Simulation summary

Q: What does MS2 give for hexagonal close-packed aluminum (uniaxially strained by -1.6% along [0001])?
A: The cell volume per atom is 16.3 Å3/atom.
As measured, unstrained Al (Fm-3m) has a volume of 16.41 Å³/atom (diffraction).

Q: What does r²SCAN+rVV10 give for Ba2HgSbP (P21/m, No. 11)?
A: The cell volume per atom is 35.2 Å3/atom.

Q: What does r²SCAN give for La3CoSn (P-1, No. 2)?
A: The cell volume per atom is 28.4 Å3/atom.

Task: estimate the LDA result for NaCdPTe4 (I-4).
Answer: cell volume per atom 34.0 Å3/atom

Task: estimate the SevenNet-0 (machine-learned potential) result for InYS2 (Cmme, No. 67).
Answer: cell volume per atom 23.3 Å3/atom

Q: What does PBEsol0 give for Ga5N3As2 (R3m, No. 160) (biaxially strained by +1% in the (10-10) plane)?
A: The cell volume per atom is 15.3 Å3/atom.

Q: What does GGA-PBEsol give for VRh3 (Pm-3m)?
A: The cell volume per atom is 13.2 Å3/atom.
In the lab, it shows a volume of 13.55 Å³/atom (diffraction).

Q: What does HSE06 give for cubic K2TeBr6 (Fm-3m)?
A: The cell volume per atom is 35.7 Å3/atom.
Experimentally, K2TeBr6 (Fm-3m) has a volume of 34.47 Å³/atom (diffraction).

Task: estimate the rVV10 result for C28H22O2S4 (P21/c, No. 14) (pressure: 1 GPa).
Answer: cell volume per atom 9.9 Å3/atom
As measured, C28H22O2S4 (P21/c) at ambient pressure has a volume of 10.96 Å³/atom (173 K, diffraction).

Q: What does r²SCAN give for LaPd (Pnma, No. 62)?
A: The cell volume per atom is 25.5 Å3/atom.

Q: What does r²SCAN give for ScGa5 (Cmmm, No. 65)?
A: The cell volume per atom is 17.3 Å3/atom.

Q: What does r²SCAN+rVV10 give for Hf4Mn (I4/m, No. 87)?
A: The cell volume per atom is 19.4 Å3/atom.

Task: estimate the r²SCAN result for CaCo2Ga2 (I4/mmm).
Answer: cell volume per atom 16.8 Å3/atom

Q: What does r²SCAN give for Sc4NiRh2 (R-3m, No. 166)?
A: The cell volume per atom is 18.3 Å3/atom.

Q: What does r²SCAN give for K3MoN3 (Cmcm, No. 63)?
A: The cell volume per atom is 19.7 Å3/atom.

Q: What does r²SCAN give for Sr2Mg3O5 (Cmcm)?
A: The cell volume per atom is 13.0 Å3/atom.

Q: What does HSE06 give for Fe2RuAl3 (P4/mmm, No. 123) (remark: doubtful: it relaxed to a cell whose proportions differ from the given one's by over 8%)?
A: The cell volume per atom is 13.3 Å3/atom.

Q: What does r²SCAN give for Fe2Rh3Pd (P4/mmm)?
A: The cell volume per atom is 13.9 Å3/atom.

Task: estimate the MACE-MPA-0 (machine-learned potential) result for FePt3Ni12 (P4/mmm, No. 123) (pressure: 2 GPa).
Answer: cell volume per atom 11.9 Å3/atom

Task: estimate the r²SCAN result for K-phase YSiO2N (C2/c, No. 15).
Answer: cell volume per atom 13.0 Å3/atom
Experimentally, YSiO2N (C2/c) has a volume of 12.93 Å³/atom (296 K, diffraction).

Task: estimate the HSE06 result for manganese(II) oxide (MnO) (Cmc21, No. 36) (remark: doubtful: it relaxed to a cell whose proportions differ from the given one's by over 8%).
Answer: cell volume per atom 13.2 Å3/atom
When MnO (Fm-3m) is measured, the volume is 10.97 Å³/atom (diffraction).

Q: What does HSE06 give for Al5GeV3SiO16 (P1, No. 1)?
A: The cell volume per atom is 9.1 Å3/atom.

Q: What does r²SCAN+rVV10 give for C16H13N3S (P-1, No. 2)?
A: The cell volume per atom is 9.8 Å3/atom.

Q: What does HSE06 give for Ta3Ni2 (I4/mmm, No. 139)?
A: The cell volume per atom is 15.1 Å3/atom.